Simulation summary

Task: estimate the DFT-PBE result for tetragonal AlCuTi₂ in No. 123 (remark: doubtful).
Answer: ⟨vF⟩ 2.444 10⁵ m/s

Q: What does DFT-r2SCAN give for orthorhombic MgNaSb in No. 62?
A: The magnetic moment is 0.00 μB per atom.

Q: What does DFT-r2SCAN give for NaHSe in R3m?
A: The K is 20 GPa, the modulus of elasticity in shear is 8 GPa and the E is 21 GPa.

Task: estimate the DFT-PBE result for orthorhombic Cu₃BrI₂(100) in No. 44 (6.3 Å film).
Answer: surface ionization potential (IP) 5.04 eV

Task: estimate the PET-OMat-S (machine-learned potential) result for Cd3Zn5S8 in Pm.
Answer: bulk modulus 61 GPa

Task: estimate the DFT-r2SCAN result for triclinic MoCuO₄ in No. 2.
Answer: calculated bandgap energy 1.64 eV

Task: estimate the PET-OMAD-S+D3(BJ) (machine-learned potential) result for a 2D form of monoclinic TiS₃ in No. 11 (1 layer).
Answer: cleaving energy 0.69 J m-2

Task: estimate the DFT-r2SCAN result for orthorhombic AuPa₃ in No. 66 (no spin).
Answer: ρ 15.64 g/cm³, atomisation energy per atom 5.61 eV per atom and density of states at the Fermi level 2.128 per eV per atom

Task: estimate the DFT-PBEsol result for L10 ZnPd in No. 123.
Answer: basal-plane resistivity scaling figure of merit (ρ0λ) 14.67 10⁻¹⁶ Ω m² and ρλ along the c-axis 7.212 10⁻¹⁶ Ω m²

Q: What does DFT-PBEsol give for hexagonal LaCl₃ (-1.5% biaxial strain in the (0001) plane) (remark: without LO-TO splitting)?
A: The maximum zone-center phonon frequency (no LO-TO splitting) is 257 cm^-1.
When unstrained LaCl3 (P63/m) is measured, the highest zone-centre phonon is 217 cm⁻¹ (Raman scattering).

Task: estimate the DFT-r2SCAN result for YNiGa in Pnma.
Answer: heat of formation -0.66 eV per atom

Q: What does DFT-r2SCAN give for spinel MgRh2O4 in Fd-3m?
A: The ρ is 6.26 g/cm³ and the atomisation energy per atom is 4.92 eV per atom.

Task: estimate the DFT-r2SCAN result for LiGaGe-type ZnLiSb.
Answer: ρ 5.30 g/cm³, signed distance to the hull of all other phases (positive above) -45 meV atom⁻¹ and atomisation energy per atom 2.31 eV per atom
As measured, it has a density of 5.222 g/cm³ (GaGeLi type).

Task: estimate the r2SCAN+rVV10 result for monoclinic Al₂ZnTe₄ in No. 12.
Answer: heat of formation -0.50 eV per atom

Q: What does rev-vdW-DF2 give for rock-salt TiC in Fm-3m (+2.4% biaxial strain in the (001) plane, other dimensions held)?
A: The basal-plane resistivity scaling figure of merit (ρ0λ) is 24.61 10⁻¹⁶ Ω m², the ρλ along the c-axis is 25.43 10⁻¹⁶ Ω m², the E_strain is 21.41 meV atom⁻¹ and the mean in-plane stress (negative in compression) is 13.50 GPa.

Task: estimate the PBEsol+DMFT at 600 K result for tetragonal MnCdO₂ in No. 123 (double counting: following, kelvin: 600).
Answer: spectral weight on magnetic ions normalised to the total at the poorer edge of the DMFT energy gap, assigned 0 if there is no gap or a broad band sets it 0.0 %